Simulation summary

compound  space group  system  functional  volume per atom [Å^3/atom]  observed
Pb3SnSe4  I4/mmm  -  PET-OMat-S (machine-learned potential)  29.5  -
Ac2MnPuS6  R-3  -  r²SCAN  25.1  -
BaGe2NbN5  Pna21, no. 33  -  r²SCAN  15.4  -
ZrAuAl  Imma, no. 74  -  EAM (force field)  19.3  -
SrRhO3  Imma  -  r²SCAN  12.1  -
BaAg2O2  I41/amd, no. 141  -  r²SCAN  18.5  -
SrMgZn2Al2  P-3m1  -  WC  20.9  -
Ba2La2Ge4O13  C2/c, no. 15  -  r²SCAN  15.3  -
Rb2KCoF6  C2/m  -  r2SCAN+U  17.1  -
silver aluminum sulfide  Pna21, no. 33  uniaxial strain ε = +3% along [001]  r2SCAN+SOC  21.5  unstrained AgAlS2 (P3m1): volume = 18.14 Å³/atom (diffraction)
titanium disulfide  I41/amd, no. 141  -  SOGGA  18.4  TiS2 (C2/m): volume = 39.12 Å³/atom (diffraction)
Hg0.486Mg0.514Te  F-43m, no. 216  random substitutional alloy  r2SCAN+rVV10  34.0  -
Ta3NbO10  Cm  -1.6% biaxial strain in the (001) plane  PET-OMat-S+D3(BJ) (machine-learned potential)  13.8  -
Fr2MoOCl5  I4mm, no. 107  -  r2SCAN+U+rVV10  30.0  -
ZnFeZrS7  Pm, no. 6  spin-unpolarized  r2SCAN+rVV10  17.8  -
GaAl2B2N5  Cm, no. 8  -  r²SCAN  8.6  -
InSbSeTe2  C2/m, no. 12  -  r2SCAN+D3(BJ)  30.5  -
ordered Sn0.4Ge0.6  R3m, no. 160  -  r²SCAN  27.6  -
CsMgBeBr5  P1, no. 1  -  HSE  35.7  -
Li4Fe3Sn2V3O16  P1, no. 1  -  r2SCAN+U  10.4  -
Mo3Al2  P4/mbm  at 10 GPa  MACE-MPA-0 (machine-learned potential)  14.5  -
KInSTe  Cc, no. 9  -  sX-LDA  32.3  -
LaAu  Pm-3m, no. 221  -  optB88-vdW  26.2  -
K2TlBO3  Pmmn  -  r²SCAN  17.5  -
Sn3SeTe2  P-3m1  +1% uniaxial strain along [0001]  LAK  33.1  -
CaCu2GaF8  C2/m, no. 12  -  r²SCAN  12.8  -
ordered CaSn0.5Si0.5As2  I-4, no. 82  -  BEEF-vdW  28.0  -
CsIF  I4/mmm, no. 139  -  SG4  34.2  -
Ba2P2TeO9  P-1, no. 2  -  r²SCAN  15.4  -
VMo2AlC2  P63/mmc, no. 194  -  GGA-PBEsol  11.6  -
Rb2KCoH6  Fm-3m, no. 225  -  PET-OMat-S+D3(BJ) (machine-learned potential)  14.2  -
GaNbO2  P21/m, no. 11  -  r²SCAN  14.9  -